Zr2InGa2 [P4/mbm], Ge substituting for Ga, 1 in 12 by PBEsol => average DOS within approximately ±0.4 eV of the Fermi level 0.513 states/eV per atom
CaLa2Se4 [No. 63] by r2SCAN+rVV10 shifted to the HSE06 gap => refractive index na at 589 nm 2.73, n (E ∥ b, λ = 589 nm) 2.74, nc(589 nm) 2.65
ScAuSi [No. 187], p-type conduction by HSE06 with spin–orbit coupling => Seebeck coefficient S at T = 600 K and doping concentration 1e+18 cm⁻³ -3 uV/K, Seebeck coefficient S at T = 600 K and doping concentration 1e+19 cm⁻³ -2 uV/K, Seebeck coefficient S at T = 600 K and doping concentration 1e+20 cm⁻³ 3 uV/K, Seebeck coefficient S at T = 600 K and doping concentration 1e+21 cm⁻³ 14 uV/K
Cu2FeGa [No. 123] by r2SCAN => optical reflectivity R at 450 nm 64 %, optical reflectivity R at 550 nm 63 %, optical reflectivity R at 633 nm 69 %, optical reflectivity R at 650 nm 69 %
Ba2YScO5 [No. 36] by r2SCAN => max. thickness-shear k² 8.6 %, largest effective transverse piezoelectric coefficient of a clamped film 1.01 C/m², maximum energy harvesting figure of merit 6.2 GPa
MnGa4 [No. 229], at a pressure of 8 GPa by PBEsol => magnetic moment 0.00 μ_B/atom
Te2Se [No. 186], initial space group P63mc by r2SCAN (remark: doubtful: it includes the strain energy of another functional's geometry) => enthalpy of formation 0.05 eV per atom
Ti6SnSb [No. 200] by r2SCAN => real part ε1 of the complex permittivity for 633 nm light -1.3, dielectric loss factor ε″ at 633 nm wavelength 22
Be2Zn2Te3S [No. 8] by LDA => harmonic average of the effective mass of holes over crystal directions 0.261 m_0
BaPd2Sn3 [C2/m] by r2SCAN => average partial charge on barium by Bader partitioning 1.27 e, average partial charge on palladium by Bader partitioning -0.78 e, average partial charge on tin by Bader partitioning 0.10 e
LiCoNi2 [No. 225] by r2SCAN => theoretical density 7.04 g/cm^3, E_coh 3.79 eV per atom, N(EF) 1.596 per eV per atom
Gd3AgGeS7 [P63] by r2SCAN => E above hull 0.0 meV/atom, E_coh 4.90 eV per atom, theoretical density 5.69 g/cm^3
SrAu2Ga2 [P4/nmm] by PBEsol with spin–orbit coupling => Drude plasma energy 4.8 eV, rms Fermi velocity 0.65 ×10⁶ m/s, logarithmic average phonon frequency ω_log 6.2 meV, Allen–Dynes root-mean-square phonon frequency ω2 10 meV, electron-phonon coupling constant λ times mean square phonon energy 69 meV², phonon energy ħω where cumulative λ(ω) reaches λ/2 5.5 meV
CaHBr(001) covered by CsPbF3(100) by r2SCAN+rVV10 with HSE06 band edges => valence band lineup (CsPbF3 measured from CaHBr) 3.28 eV
LuPdAs [No. 189], conduction-band electrons by r2SCAN with spin–orbit coupling (remark: The undoped crystal's own electrons and holes change the coefficient by 10 μV/K or more up to 10²⁰ per cm³ at 300 K, up to 10²¹ at 600 K and up to 10²¹ at 900 K, and the second set's often at heavier doping and lower temperature too. Those values hang on the overlap, and on giving electrons and holes the same relaxation time. r2SCAN can close a real gap. HSE06 gives these bands no gap) => Seebeck coefficient S at T = 900 K and doping concentration 1e+18 cm⁻³ -3 uV/K, Seebeck coefficient S at T = 900 K and doping concentration 1e+19 cm⁻³ -3 uV/K, Seebeck coefficient S at T = 900 K and doping concentration 1e+20 cm⁻³ -9 uV/K, Seebeck coefficient S at T = 900 K and doping concentration 1e+21 cm⁻³ -49 uV/K
Ag4P2S7 [C2/c], self-trapped electron by r2SCAN => energy gain of the trapped state over the delocalized state 0.54 eV, Ec − Et 1.55 eV, lattice deformation energy 1.01 eV
Zr3GeO8(101) covered by Ti(0001) by r2SCAN+rVV10 (remark: this method failed a lab check: work of separation) => interface separation energy 3.21 J m⁻²
AlRhF6 [No. 148], at a temperature of 300 K by r2SCAN => cubic force at classical thermal amplitudes (% of harmonic) 16, 100 × τ_4ph⁻¹/τ_total⁻¹ for heat-carrying modes 5, coherences' conductivity κC as a percentage of total lattice thermal conductivity 2
C6H5NO3 [No. 11], at a pressure of 4 GPa by rev-vdW-DF2 => calculated Eg (direct) 2.674 eV
CaFeOS [No. 4], using the CaFeOSe cell parameters by PBEsol => calculated VBM–CBM gap 0.18 eV; vs measured: unstrained CaFeOS (polar hexagonal layered, CaZnOS type, P63mc): band gap = 1.43 eV (powder, diffuse reflectance UV-visible spectroscopy)
NaTa3O8 [No. 72], Na_Ta, Wyckoff 8j, (x, y, z) = (0.24, 0.26, 0), defect E_f minimized over growth conditions by r2SCAN with HSE06 band edges => formation energy with the Fermi level at midgap 5.19 eV
CrFe2Ir [I-4m2] by r2SCAN => Drude plasma energy ħΩ_p 4.09 eV, Fermi velocity vF (rms) 3.83 ×10⁵ m/s, figure of merit ρ0λ 13.6 ×10⁻¹⁶ Ω m², lowest free-carrier plasma energy 3.80 eV, max. plasma freq. 4.61 eV, ρ × λ (best axis) 11.5 ×10⁻¹⁶ Ω m²
Sc3RuIr2Ge3 [Amm2] by r2SCAN => colour parameter L* 71, redness (a*) 6, CIELAB b* -2, C* (CIELAB color) 7
KLiHfF6 [No. 163] by r2SCAN => r2SCAN band gap before spin-orbit correction 8.43 eV
Sc3In2GaN6 [No. 156], strained +2.25% in shear between [1-100] and [0001] by LC-ωPBE => calculated Eg (direct) 7.291 eV
Tl3MgCd2F9 [No. 164] by r2SCAN => enthalpy of formation -2.54 eV per atom
Sr5Cd3 [No. 140] by r2SCAN => smallest cadmium–cadmium separation d_min 2.97 angstrom, first-neighbor distance r(Sr–Cd) 3.48 angstrom
Pd2Pt8Ge [No. 12] by r2SCAN => Pd 4d partial density of states at the Fermi level per eV per Pd atom 0.97, Pt 5d partial density of states at the Fermi level per eV per Pt atom 1.11, Ge 4s partial density of states at the Fermi level per eV per Ge atom 0.098, Ge 4p partial density of states at the Fermi level per eV per Ge atom 0.14
Pr2ZrSe5 [No. 62] by r2SCAN => Bader volume averaged over Pr sites 20.0 Å3, Bader volume averaged over Zr sites 13.7 Å3, Bader volume averaged over Se sites 29.2 Å3
Ra3MnTa2O9 [No. 164] by r2SCAN+U => Vzz(Mn) -0.71 ×10²¹ V/m², ηQ(Mn) 0.01, magnitude of the Mn quadrupole coupling constant 5.63 MHz, highest Mn NQR frequency 1.69 MHz, Vzz(Ta) 3.63 ×10²¹ V/m², ηQ(Ta) 0.00
La3Ga3Al8 [No. 71], Pb_Ga (12-fold site), site fraction 1/9 by HSE06 => average DOS within approximately ±0.4 eV of the Fermi level 0.295 states/eV per atom
La3S5 [No. 193] by r2SCAN => Vzz(La) -4.05 ×10²¹ V/m², ηQ(La) 0.57, magnitude of the La quadrupole coupling constant 20.2 MHz, highest La NQR frequency 4.17 MHz